Simulation summary

* Eu2BiAs [R-3m, no. 166]: DFT (r2SCAN) density 7.70 g/cm3, energy above the lowest-energy combination of other phases 73 meV atom⁻¹, cohesion energy 3.51 eV per atom, total DOS at the Fermi energy 1.48 per eV per atom
* TaVO5 [Cmcm, no. 63]: PBEsol, harmonic lowest non-acoustic phonon frequency at Γ using the PBEsol functional (negative values denote imaginary modes) 44 cm-1, PBEsol wavenumber of the highest mode at q = 0 with no LO-TO correction 1044 cm-1, lowest phonon frequency at cell-doubling q-points (PBEsol, negative if imaginary) 33 cm-1, largest imaginary phonon frequency from PBEsol (shown as negative, 0 if none) 0 cm-1, ω_max (PBEsol phonons) 1052 cm-1, average phonon frequency (PBEsol) 382 cm-1
* half-Heusler LuPtSb [F-43m]: hybrid DFT (HSE06) theoretical Eg^dir 0.42 eV
* L12 NbRh3: DFT (PBEsol) density 11.74 g/cm3, average nearest-neighbor distance 2.718 Å, lattice parameter a 3.844 Å, average of the 12 shortest interatomic distances from the Nb site 2.718 Å; vs experimental value: a = 3.857 Å (diffraction)